orthorhombic KHfF5 (Immm, #71) by r²SCAN => static dielectric constant 7.6
orthorhombic SnSbO4 (Cmmm, #65) by r²SCAN => electron Frohlich coupling 1.56, electron polaron binding 92 meV, electron polaron mass 0.89 m_e, hole Frohlich coupling 1.74, hole polaron binding 102 meV, hole polaron mass 0.96 m_e
trigonal Sc2ZrN3 (P-3m1, #164) by PBEsol => lowest optical phonon at the zone centre (negative if imaginary) 165.6 cm⁻¹, resistivity from phonons at 300 K (in the basal plane) 13.47 μΩ cm, resistivity from phonons at 300 K (along c) 24.58 μΩ cm, electron-phonon coupling constant λ 0.367, electrons' mean free path at 300 K 10.58 nm
hexagonal Mg3Ga (P63/mmc, #194) by r²SCAN => formation energy -0.09 eV/atom
LaY2Al9 (R-3m) by r²SCAN => plasma frequency 3.51 eV, rms Fermi velocity 4.83 ×10⁵ m/s, resistivity times mean free path 20.8 ×10⁻¹⁶ Ω m², lowest plasma frequency 3.16 eV, highest plasma frequency 3.67 eV, resistivity times mean free path along best axis 19.4 ×10⁻¹⁶ Ω m²
orthorhombic SrZnOTe (Cmc21, #36) by r²SCAN => electrons per atom (filled shells, Te 5p) 5.3, band centre from the valence band top (filled shells, Te 5p) -1.58 eV
tetragonal V5MoCr4 (P4/mmm, #123) by r²SCAN + SOC => magnetic anisotropy constant -0.12 MJ/m³, magnetic anisotropy energy -0.010 meV per magnetic atom
rhombohedral CaLa2ZrO6 (R-3, #148) by r²SCAN => lowest optical phonon at the zone centre (negative if imaginary) 65.64 cm⁻¹
V4Mo3Tc (I4/mmm) by r²SCAN => volume 14.1 Å³/atom
AlGaN2(110) [Pmc21] [wurtzite (10-10)]/hafnium disulfide (0001) [P-3m1] interface by r²SCAN+rVV10 => work of separation 0.42 J/m², shortest distance across 2.57 Å, interface dipole 0.20 eV
cubic Nb3Rh (Pm-3n, #223) by MS2 => density of states within about 0.2 eV of the Fermi level 0.714 states/eV per atom
monoclinic Na2CuTiO4 (C2/c, #15) by HSE06, on the structure from r²SCAN+U, of the electrons alone, at long wavelengths => refractive index 1.972, birefringence 0.408
CaPb2S3 (C2/m) by HSE06 with spin-orbit coupling => calculated band gap 1.58 eV
orthorhombic Ba3SiS5 (Pnma, #62), 600 K by r²SCAN+rVV10 => lattice thermal conductivity 0.66 W/(m K), isotopically pure lattice thermal conductivity 0.66 W/(m K), lattice thermal conductivity in 100 nm grains 0.58 W/(m K), lattice thermal diffusivity 0.44 mm²/s, isochoric heat capacity 1.50 MJ/(m³ K), heat capacity weighted anharmonic linewidth percent of frequency 6.6
La6Mg5Ga (Cmmm), (001) surface, ending in half a plane of Mg over 3 La by r²SCAN => work function 3.13 eV
triclinic Y4Ni3FeO12 (P-1, #2) by r²SCAN+U => plasma frequency 1.46 eV, rms Fermi velocity 2.64 ×10⁵ m/s, resistivity times mean free path 67.8 ×10⁻¹⁶ Ω m², lowest plasma frequency 1.28 eV, highest plasma frequency 1.63 eV, resistivity times mean free path along best axis 53.1 ×10⁻¹⁶ Ω m²
monoclinic CaVOS2 (C2/m, #12) by r²SCAN => field gradient Vzz (Ca) 1.49 ×10²¹ V/m², field gradient's asymmetry (Ca) 0.44, quadrupole coupling size (Ca) 1.47 MHz, highest NQR line (Ca) 0.309 MHz, field gradient Vzz (O) -1.51 ×10²¹ V/m²
YScCu10 (Pmmm) by r²SCAN => width of hyperbolic range 0.00 eV, mean interband ε2 from 800 to 2500 nm 39
monoclinic BaAgSnTe3 (P21/m, #11) by r²SCAN+rVV10 => mean Bader charge (Ag) 0.05 e, mean Bader charge (Ba) 1.38 e, mean Bader charge (Sn) 0.83 e, mean Bader charge (Te) -0.75 e
monoclinic ordered Mg0.5Cd0.5Te (Cm, #8) by r²SCAN+rVV10 => electron density of states mass 0.16 m_e, effective density of conduction states at 300 K 1.6e+18 per cm³, distance to the next conduction band 0.68 eV, hole mass 0.78 m_e, hole density of states mass 1.5 m_e, effective density of valence states at 300 K 4.8e+19 per cm³
rhombohedral In3WO6 (R-3, #148) by r²SCAN+U => largest atomic moment 1.53 μB, magnetisation 0.00 T, lead of parallel spins over the best other order -149 meV per magnetic atom
laitakarite (Bi4Se3), [11-20] axis strained uniaxially by +2.4% by PET-MAD-S 1.6+D3(BJ) (machine-learned potential) => volume 30.8 Å³/atom [measured: unstrained Bi4Se3 (R-3m): volume 30.08 Å³/atom (diffraction)]
C11H12N2O3S (P-1) by r²SCAN+rVV10 => nearest neighbours (H–O) 1.00 Å, nearest neighbours (H–N) 1.01 Å, nearest neighbours (C–H) 1.08 Å, nearest neighbours (C–O) 1.21 Å, nearest neighbours (C–N) 1.33 Å, nearest neighbours (C–C) 1.39 Å
tetragonal LiTlNiF6 (P42nm, #102) by r²SCAN+U => sizes of spin moments (with spin-orbit coupling, Ni) 1.75 μB